First-principles data

Formula & Space group & Functional & Calculated bandgap [eV] & observed \\
\hline
BaS2 & I4/mcm & HSE12 & 2.7 & BaS2 (C2/c): band gap 2.7 eV (film, 295 K, optical transmission) \\
CdGaSbTe & R3m & HSE & 0.7 & - \\
MoReS3Te & Pm & HSE06+D3(BJ) & 0.0 & - \\
PbInSeI & Pmmn & HSE & 1.3 & - \\
TlIn5S7 & P21/m & HSE & 1.3 & - \\
MgTiIrZn & F-43m & HSE & 0.0 & - \\
Cs2SnBr2Cl2 & I4/mmm & HSE & 2.0 & - \\
(NH4)3NaSn4F12 & P1 & HSE & 4.9 & - \\